{"formula": "GaCu2NiLa", "sg": "Imm2", "xc": "DFT (r2SCAN)", "elastic constant (C11) [GPa]": 130, "elastic constant (C12) [GPa]": 70.3, "elastic constant (C13) [GPa]": 88.3, "elastic constant (C22) [GPa]": 126, "elastic constant (C23) [GPa]": 93.0, "elastic constant (C33) [GPa]": 133}
{"formula": "CsCoCrF6", "sg": "C2/m", "xc": "r²SCAN+U", "formation energy [eV/atom]": -2.89}
{"formula": "Mn4YBaP4", "sg": "P4/mmm", "xc": "rMS-RPBEl", "magnetic moment [μB/atom]": 0.73}
{"formula": "MgAl2HfN4", "sg": "Pc", "xc": "DFT (r2SCAN)", "largest coupling of a longitudinal thickness vibration [%]": 16.4, "largest longitudinal piezoelectric strain coefficient [pC/N]": 16.3, "largest longitudinal piezoelectric stress coefficient [C/m²]": 2.05, "largest transverse coefficient e31,f of a clamped film [C/m²]": 1.83, "largest longitudinal piezoelectric voltage coefficient [mV m/N]": 117.0, "largest harvesting figure e31,f²/ε [GPa]": 28.3}
{"formula": "Sc2ZrAs3", "sg": "I4/mmm", "xc": "PET-OMat-S (machine-learned potential)", "bulk modulus [GPa]": 96}
{"formula": "Ni2PdZn3", "sg": "P4/mmm", "xc": "DFT (r2SCAN)", "elastic constant (C11) [GPa]": 239, "elastic constant (C12) [GPa]": 112, "elastic constant (C13) [GPa]": 155, "elastic constant (C33) [GPa]": 181, "elastic constant (C44) [GPa]": 107, "elastic constant (C66) [GPa]": 77.5}
{"formula": "TlLuO2", "sg": "R-3m", "xc": "DFT (r2SCAN)", "formation energy [eV/atom]": -2.55}
{"formula": "Hg2SrRb3Cl9", "sg": "P-3m1", "xc": "r²SCAN+rVV10", "energy above hull [meV/atom]": 67, "cohesive energy [eV/atom]": 3.00, "density [g/cm³]": 3.80, "formation energy with spin-orbit coupling [eV/atom]": -1.810}
{"formula": "GaCdSm", "sg": "P-62m", "xc": "DFT (r2SCAN)", "interband ε2 (0.5 eV)": 27, "interband ε2 (0.75 eV)": 36, "interband ε2 (1 eV)": 38, "interband ε2 (1.25 eV)": 34, "interband ε2 (1.5 eV)": 31, "interband ε2 (2 eV)": 25}
{"formula": "Cs2SH2Se", "sg": "P42/m", "xc": "derived from HSE06, and from the study of self-trapping (r²SCAN+rVV10, with the carrier's self-interaction removed), with any spin-orbit correction", "theoretical band gap, with any spin-orbit shift, less the depth of the self-trapped hole's level [eV]": 2.54}
{"formula": "Ni3B (trinickel boride)", "sg": "Pnma", "xc": "DFT-PBEsol", "volume [Å³/atom]": 9.1, "measured": "volume 9.48 Å³/atom (293 K, diffraction)"}
{"formula": "Ni2Ca2Ge", "sg": "Fdd2", "xc": "DFT (r2SCAN)", "states at the Fermi level [per eV per atom]": 0.37}
{"formula": "C20H22MnN12O4", "sg": "P-1", "xc": "r²SCAN+rVV10 shifted to the HSE06 gap", "onset of direct absorption at 1 per μm [eV]": 5.05, "theoretical onset above band gap [eV]": 1.36, "onset of direct absorption at 10 per μm [eV]": 5.14, "direct absorption at 589 nm [per μm]": 0.00, "efficiency of an ideal solar cell 0.5 μm thick by direct absorption [%]": 0.1}
{"formula": "PuP2H8Cl6", "sg": "Fm-3m", "xc": "r²SCAN+rVV10", "mean Bader charge (Pu) [e]": 2.18, "mean Bader charge (P) [e]": 2.62, "mean Bader charge (H) [e]": -0.45, "mean Bader charge (Cl) [e]": -0.64}
{"formula": "LaBi2O4Br", "sg": "P4/mmm", "xc": "DFT-PBEsol", "formation energy [eV/atom]": -2.03}
{"formula": "Ni3Si", "sg": "Pm-3m", "xc": "HISS", "remark": "without LO-TO splitting", "highest zone-center phonon [cm-1]": 345}